CsNiGaF6 in P312
functional: r2SCAN+U
distance to the convex hull: 39 meV/atom
calculated density: 4.00 g/cm³

BaBiMgF7 in P21/c
functional: r2SCAN
zz component of the Ba electric-field-gradient tensor in its principal axis system: -7.68 ×10²¹ V/m²
EFG asymmetry (Ba): 0.66
size of the Ba NMR quadrupolar coupling C_Q: 43.8 MHz
highest zero-field quadrupole resonance frequency of the Ba nuclei: 23.4 MHz
zz component of the Bi electric-field-gradient tensor in its principal axis system: 10.8 ×10²¹ V/m²
EFG asymmetry (Bi): 0.54

hexagonal LiCaPb in No. 187
functional: r2SCAN
DOS at E_F with SOC: 0.31 per eV per atom

HfNH in F-43m, at 300 K
functional: r2SCAN
lattice thermal conductivity: 37 W/(m·K)
κ_lat without phonon-isotope scattering: 37 W/(m·K)
κ_lat (grain size 100 nm): 18 W/(m·K)
lattice heat diffusivity: 16 mm²/s
isochoric heat capacity Cv: 2.30 MJ/(m³ K)
heat-capacity-weighted phonon–phonon linewidth in per cent of frequency: 0.89

10H-zinc monosulfide in No. 186, +1.5% biaxial strain in the (11-20) plane
functional: PBEsol
remark: without LO-TO splitting
top zone-centre optical mode: 331 cm⁻¹
measured: unstrained ZnS (F-43m): highest zone-centre phonon 277 cm⁻¹ (Raman scattering at room temperature)

RbKCa2Sb2 in P4mm
functional: r2SCAN+rVV10 shifted to the HSE06 gap
calculated absorption onset relative to the band gap: 0.27 eV
E_onset (direct absorption, α = 10/μm): 2.73 eV
optical absorption coefficient for vertical transitions at a wavelength of 589 nm: 0.00 per μm
ideal solar cell efficiency for a 0.5 μm thick absorber with direct absorption only: 12.1 %

rhombohedral ZnMn2GeO6 in No. 146
functional: r2SCAN+U and HSE06
static dielectric constant: 16

hexagonal LaZn3Sb3 in No. 194
functional: r2SCAN+rVV10
average volume per atom: 27 A^3/atom

tetragonal RuRh2In4 in No. 139
functional: r2SCAN
formation enthalpy: -0.4 eV/atom

triclinic Ba3Ni6V2O8(AsO4)4 in No. 1
functional: r2SCAN+U
average volume per atom: 13 A^3/atom

amorphous Al64Si36 oxide
functional: r2SCAN+rVV10
remark: a learned potential made the glass
Cahill-Pohl minimum thermal conductivity at 300 K: 1.3 W/(m·K)
Cahill-Pohl minimum thermal conductivity at high temperature: 1.6 W/(m·K)
longitudinal sound velocity v_l: 6.85 km s⁻¹
transverse acoustic velocity: 4.01 km s⁻¹

rhombohedral TlBiS2 (thallium bismuth disulfide) in No. 166
functional: r2SCAN+rVV10
mean onsite force constant of the thallium atoms: 26 N/m
mean onsite force constant of the bismuth atoms: 85 N/m
mean onsite force constant of the sulfur atoms: 64 N/m

orthorhombic RhPtGa3 in No. 71
functional: r2SCAN
rigidity modulus: 43.1 GPa
Young modulus: 118 GPa
Poisson's ratio σ: 0.37
calculated density: 10.7 g/cm³
bulk modulus of elasticity: 155 GPa
universal anisotropic index: 0.89

rhombohedral BaYTe2 in No. 160
functional: r2SCAN+rVV10
Re ε_r at 633 nm wavelength: 3.2
Im(ε) at 633 nm: 1.4

orthorhombic Ta2Ni3S8(0 1 0) in No. 55, S-terminated, with Ni and S beneath
functional: r2SCAN
outward relaxation of surface S atoms relative to the slab center: 0.03 Å

orthorhombic CuAgAu14 in No. 38
functional: r2SCAN
DOS at E_F with SOC: 0.21 per eV per atom

trigonal GdTbCu2O4 in No. 164
functional: r2SCAN
average volume per atom: 16 A^3/atom

tetragonal Ca2BiH in No. 129
functional: r2SCAN
avg. Bader charge (Ca): 1.39 e
avg. Bader charge (Bi): -1.98 e
avg. Bader charge (H): -0.81 e

monoclinic NiSnSbO6 in No. 15
functional: r2SCAN+U
distance to the convex hull: 207 meV/atom
calculated density: 6.34 g/cm³
SOC-corrected formation energy: -1.390 eV/atom

tetragonal Nb5GaSb2 in No. 140
functional: r2SCAN
average volume per atom: 18 A^3/atom

triclinic Li2FeW2O8 in No. 2
functional: r2SCAN+U
average volume per atom: 11 A^3/atom

orthorhombic RaNb2F11 in No. 72
functional: r2SCAN
average volume per atom: 18 A^3/atom

Ba3CaAu4 in P4/mmm
functional: r2SCAN
energy width ΔE of the hyperbolic window: 0.00 eV
average interband ε₂ between 800 and 2500 nm: 13

rhombohedral La2ZrNi9 in No. 166
functional: r2SCAN
average volume per atom: 14 A^3/atom